Li2NiF4 (space group P1) by DFT (r2SCAN) -> largest site-resolved magnetic moment 1.70 μ_B, μ_0M 0.20 T, energetic preference for ferromagnetism over the lowest-lying alternative ordering -19 meV per magnetic atom
3R-Ta2CS2 (space group R-3m) by r2SCAN+rVV10 -> crystal density 9.12 g/cm³, cohesive energy of the solid 7.19 eV per atom, DOS at the Fermi level 0.27 per eV per atom
potassium sodium aluminum oxide K2NaAlO3 (space group C2/m) by an estimate of Eu²⁺'s light (r2SCAN+U ΔSCF and a learned potential's force constants) -> estimated Stokes shift of the Eu²⁺ emission 1.14 eV, estimated spectral width of the luminescence band of divalent europium at 300 K 441 meV
Li(NH3)Cl (space group Cmc21) by hybrid DFT (HSE06) -> calculated direct gap E_g^dir 6.44 eV
yttrium platinum hydride YPt3H (space group P6_3/mmc) by DFT-PBEsol -> formation enthalpy -0.8 eV per atom
cubic BAs (space group F-43m), 5 GPa by DFT-PBEsol -> incompressibility 159 GPa; vs experiment: BAs (cubic, F-43m) at ambient pressure: bulk modulus 148 GPa
potassium lead chromium oxide K2PbCr2O8 (space group R-3m) by DFT (r2SCAN) -> volume 15 Å3/atom
FeAsO4 (space group I-4) by DFT-PBE -> formation enthalpy -1.2 eV per atom; vs experiment: FeAsO4 (P21/c): formation enthalpy -899 kJ/mol, or -1.553 eV/atom (298.15 K, calorimetry)
sodium iridium arsenide Na3Ir4As4 (space group I-43m) by DFT (r2SCAN) -> crystal density 8.89 g/cm³, energy relative to competing phases 26 meV/atom, cohesive energy of the solid 4.35 eV per atom, DOS at the Fermi level 0.35 per eV per atom
calcium iron oxide Ca2Fe2O5 (space group Pbam) by r2SCAN+U -> volume 12 Å3/atom; vs experiment: Ca2Fe2O5 (Pnma): volume 12.38 Å³/atom (diffraction)
aluminum arsenide AlAs by PBEsol on HSE06 bands + SOC -> electron mobility (directional average, 300 K) 464.1 cm2/V·s, average electron mobility in the strained plane at 300 K 464.1 cm2/V·s, mobility of electrons along the normal to the strained plane at T = 300 K 464.1 cm2/V·s, one-third of the trace of the hole mobility tensor at 300 K 189.4 cm2/V·s, μ_h (strain-plane average, 300 K) 189.4 cm2/V·s, p-type carrier mobility at 300 K, perpendicular to the plane of applied strain 189.4 cm2/V·s; vs experiment: electron mobility 294 cm²/(V s) (zincblende, 300 K, drift mobility), hole mobility 200 cm²/(V s) (zincblende, 300 K, intrinsic)
YIn4N5 (space group I4/mmm) by DFT (LDA) -> density of electronic states g(E) within roughly 0.2 eV on either side of the Fermi level 0.130 states/eV per atom